Crystal	Symmetry	System	measured	Method	Remark	Result
AuFe$_2$Pt	P4/mmm	-	-	r²SCAN	-	net magnetic moment μ 1.7 μB/atom
triclinic magnesium pyrovanadate	-	uniaxial strain ∥ [100]: -0.8%	-	r²SCAN	without LO-TO splitting	highest phonon wavenumber at q = 0 (without LO–TO splitting) 1042 cm⁻¹
Cs3PO4	Pnma	-	-	r²SCAN	-	volume per atom 22 Å^3/atom
Ce$_2$Cl$_7$Na$_2$	Imm2	-	-	r2SCAN+U	-	formation energy from the elements -2.4 eV per atom
C$_6$H$_8$N$_2$O$_2$	P$\bar{1}$	-	-	r2SCAN+rVV10	-	2p-projected electron count per N site in the occupied bands 3.6; centre of gravity of the occupied N 2p states with respect to the top of the valence band -6.03 eV
NRuW$_2$	P$\bar{6}$m2	-	-	PBEsol	-	DOS within ~0.2 eV of E$_F$ 0.507 states/eV per atom; avg. Fermi velocity v$_F$ 4.037 10⁵ m/s; shear modulus (VRH average) 170.2 GPa; Hill-averaged Young's modulus 440.8 GPa; elastic stiffness constant C$_{11}$ 544.7 GPa; elastic stiffness constant C$_{12}$ 261.4 GPa
LuO$_3$Y	Pnma	-	-	r2SCAN+rVV10	-	G 74 GPa; tensile modulus 194 GPa
Al5InAs6	P-31m	-	-	HSE06	-	formation energy from the elements -0.2 eV per atom
BaLa$_2$MnSe$_5$	I4/mcm	-	-	r2SCAN+rVV10 and PBEsol+U	-	static k value 22
Ag$_2$F$_6$Li$_2$Mg	C2/m	-	-	r²SCAN	-	electron density-of-states effective mass 0.72 m0; conduction-band effective DOS at 300 K 1.5e+19 cm⁻³; hole effective mass 4.8 m0; m$_h$* (DOS) 10 m0; N$_V$ (300 K) 7.9e+20 cm⁻³; energy spacing of the two uppermost valence bands 0.03 eV
AlVTe2O8	P21/c	-	band gap = 2.9 eV (UV-vis diffuse reflectance)	B3LYP	-	theoretical direct gap E$_g$^dir 4.67 eV
AlB$_2$Mn$_5$Zr$_2$	P4/mbm	-	-	r²SCAN	-	density of states at the Fermi level 0.53 per eV per atom
TaSnS4	C2/m	sheet, 2 layers	-	rev-vdW-DF2	-	cleavage energy E$_{cl}$ 0.4 J m-2
AlH$_5$Na$_2$	P4/mmm	biaxially strained by +2.4% in the (110) plane	-	HSE06	-	lattice strain Δd/d$_0$ of the (110) planes -2.317 %
O$_9$Ta$_2$V$_4$	P$\bar{3}$c1	-	-	r2SCANh	-	maximum atomic magnetic moment μ$_{max}$ 2.15 μ_B; magnetisation μ$_{0M}$ 0.00 T; energetic preference for ferromagnetism over the lowest-lying alternative ordering -204 meV per magnetic atom
chalcopyrite ZnSiP2	I-42d	electrons	-	HSE06 + SOC	-	thermoelectric power at 600 K and a carrier density of 1e+18 cm⁻³ -562 μV K⁻¹; thermoelectric power at 600 K and a carrier density of 1e+19 cm⁻³ -368 μV K⁻¹; thermoelectric power at 600 K and a carrier density of 1e+20 cm⁻³ -194 μV K⁻¹; thermoelectric power at 600 K and a carrier density of 1e+21 cm⁻³ -67 μV K⁻¹